Formula & Symmetry & Case & Theory & Remark & Result & observed \\
\hline
Cd$_{10}$P$_{2}$O$_{4}$S$_{9}$F$_{4}$ & P$\bar{4}$ & (001) facet & band alignment in G0W0 (on r²SCAN's bands) & the crystal distorts in a learned potential & surface ionisation potential of the most stable crystal face from one-shot GW 8.14 eV; surface electron affinity from one-shot GW 5.56 eV & - \\
NiPd$_{5}$ & R32 & - & r2SCAN & - & computed band gap 0.00 eV & - \\
hexagonal close-packed titanium & - & - & LAK & - & longitudinal velocity of sound 6.68 km s⁻¹; transverse speed of sound 3.67 km s⁻¹; θ$_{Debye}$ 464 K & longitudinal speed of sound 6100 m/s (typical value), transverse speed of sound 3125 m/s (298 K), Debye temperature 415 K (α, A3) \\
Ba$_{3}$SrO$_{4}$ & Cmmm & holes in the valence band & HSE06 with spin–orbit coupling & - & thermopower at 900 K for a doping level of 1e+18 cm⁻³ 780 μV K⁻¹; thermopower at 900 K for a doping level of 1e+19 cm⁻³ 582 μV K⁻¹; thermopower at 900 K for a doping level of 1e+20 cm⁻³ 386 μV K⁻¹; thermopower at 900 K for a doping level of 1e+21 cm⁻³ 207 μV K⁻¹ & - \\
Y$_{2}$Ir$_{2}$Si & C2/c & (100) facet & r2SCAN & - & surface energy 1.54 J m⁻² & - \\
MgPt5Al4 & P4/mmm & - & HSE12s & - & D(E) averaged from about 0.2 eV below to about 0.2 eV above E$_{F}$ 0.295 states/eV per atom & - \\
Li4Sr3Si2N6 & C2/m & - & r2SCAN & - & formation energy -1.07 eV per atom & - \\
TiSe$_{2}$(0001) deposited on HfPdSn(110) & - & - & r²SCAN+rVV10 & this method failed a lab check: work of separation & interfacial work of separation 1.44 J m⁻² & - \\
Sr$_{3}$Ga$_{3}$SbSi$_{2}$O$_{14}$ & P321 & substitutional Ge on the Sb site & HSE06 & further charges may be stable & (0/-) level relative to the valence band maximum 1.31 eV; (0/-) level's depth below the conduction band minimum 4.20 eV & - \\
ZnTe & F-43m & -1.5% biaxial strain in the (001) plane & r²SCAN+D3(BJ)+SOC & - & computed band gap 1.63 eV & unstrained ZnTe (F-43m): band gap 2.39 eV (2 K) \\
wurtzite gallium nitride & - & -2.4% uniaxial strain along [1-100] & PET-MAD-S 1.6 (machine-learned potential) & - & average volume per atom 11.2 Å³ per atom & unstrained GaN (P63mc): volume 11.52 Å³/atom (diffraction) \\
LaSrO2Br & I4mm & - & revTPSS & - & average volume per atom 22.8 Å³ per atom & - \\